First-principles data

When CaBr2 (Pnnm) is measured, the density is 3.35 g/cm³ (298 K) and the cohesive energy is 259.9 kcal/mol. orthorhombic calcium bromide was studied in r2SCAN+rVV10, where its ρ equals 3.45 g/cm3, its decomposition energy (negative if stable) equals 6 meV/atom and its atomisation energy per atom equals 4.02 eV atom⁻¹.
Within r2SCAN+rVV10, barium hexaselenohypodiphosphate in P21/c is found to have a wavenumber of the lowest optical phonon at the Γ point of 45 cm⁻¹ and a highest phonon frequency at Γ with the non-analytical term correction of 482 cm⁻¹.
Within r2SCAN+rVV10, H2 Mn1 Ni1 O4 in C2/m is found to have a calculated energy gap of 1.4 eV.
Within DFT (r2SCAN), NaTlF2 (sodium thallium fluoride) in P4/mmm is found to have a formation energy per atom of -2.3 eV atom⁻¹.
RbSm2CuS4 in Cmcm was studied in DFT (r2SCAN) (remark: 4f moments left out), where its magnetic moment equals 0.0 μB/atom.
Within DFT (r2SCAN), the Ta-Os-Pt-Sn compound Ta2OsPtSn2 in I-42d is found to have a calculated direct gap E_g^dir of 1.13 eV.
I3 Sb1 Zn3 in Amm2 was studied in r2SCAN+D4, where its ρ equals 4.95 g/cm3 and its decomposition energy (negative if stable) equals 8 meV/atom.
In the lab, CdSe (P63mc) shows a linear thermal expansion coefficient of 3.8 10⁻⁶/K (300 K). Within DFT-PBEsol, zincblende cadmium selenide in F-43m (remark: doubtful) is found to have an average linear CTE at 300 K of 3.793 ppm/°C.
Co2 I1 O6 in P42nm was studied in DFT (r2SCAN), where its ρ equals 6.23 g/cm3 and its atomisation energy per atom equals 3.85 eV atom⁻¹.
In2AlSb3 (indium aluminum antimonide) in Imm2 was studied in PET-OMAD-S (machine-learned potential), where its mean atomic volume equals 33 Å3/atom.
Within DFT (r2SCAN), Lu3AuO6 (lutetium gold oxide) in C2/m is found to have a ρ of 10.01 g/cm3, a decomposition energy (negative if stable) of 8 meV/atom and an atomisation energy per atom of 6.31 eV atom⁻¹.
As2 Fe1 Na1 O7 in P21 was studied in r2SCAN+U, where its ρ equals 3.93 g/cm3 and its decomposition energy (negative if stable) equals -9 meV/atom.
Within DFT-PBEsol, Al4 As3 N1 in I-42m is found to have a lowest ω_opt(Γ) (< 0 if imaginary) of 108.6 cm⁻¹, a Tr(κ_L)/3 at 300 K of 27.72 W/mK, a 300 K lattice thermal conductivity (LTC) transverse to the c axis of 29.49 W/mK, a lattice thermal conductivity κ_L along c at 300 K of 24.19 W/mK and a mean κ_lat of the monoisotopic crystal at T = 300 K of 27.72 W/mK.
Within r2SCAN+rVV10, Cs2BaMgCl6 (cesium barium magnesium chloride) in Fm-3m is found to have a calculated direct gap E_g^dir of 5.78 eV.
In experiments on LiYS2 (R-3m), a = 3.898, c = 18.56 Å. LiYS2 (lithium yttrium sulfide) in R-3m was studied in DFT-PBEsol, where its a-axis lattice constant equals 3.862 Å, its c equals 18.21 Å, its ρ equals 3.389 g/cm3, its mean NN distance equals 2.692 Å and its mean nearest-neighbour (NN) distance of lithium for a coordination number of 6 equals 2.687 Å.
Within DFT (r2SCAN), C15 ZrV2 in Fd-3m (remark: the magnetic order is undecided) is found to have a largest site-resolved magnetic moment of 1.18 μ_B, a J_s of 0.00 T, an abs((N_↑ − N_↓)/(N_↑ + N_↓)) at E_F of 0.0 % and a min(E_non-FM) − E_FM of -35 meV per magnetic atom.
Within DFT (r2SCAN), CdInGaSe4 in I-4 is found to have a mean atomic volume of 27 Å3/atom.
In the lab, NaF (Fm-3m) shows a volume of 12.49 Å³/atom (341 K, diffraction). Within DFT-PBE, rocksalt sodium fluoride in Fm-3m is found to have a mean atomic volume of 13 Å3/atom.
Ti5Se4 (titanium selenide) in I4/m was studied in r2SCAN, for the best-conducting or the mean polarisation, where its lowest plasmon energy ħω_p (highest-conductivity or averaged polarization) equals 20.91 eV.
the Li-Lu-Pb compound LiLuPb in P-62m was studied in DFT (r2SCAN), where its calculated energy gap equals 0.0 eV.
Within MACE-MPA-0 (machine-learned potential), TaNbN2 in P-6m2 is found to have a lowest ω_opt(Γ) (< 0 if imaginary) of 161.8 cm⁻¹.
the Co-Pt compound Co7Pt in P-6m2 was studied in DFT (r2SCAN), where its magnetic moment equals 1.6 μB/atom.
Ba2ScVO6 (barium scandium vanadium oxide) in Fm-3m was studied in r2SCAN, of the electrons alone, at long wavelengths, where its refractive index n equals 2.421 and its Δn equals 0.000.
K2NaRhF6 (potassium sodium rhodium fluoride) in Fm-3m was studied in vdW-DF-cx, where its m_h* (harmonic average over directions) equals 6.022 m_e.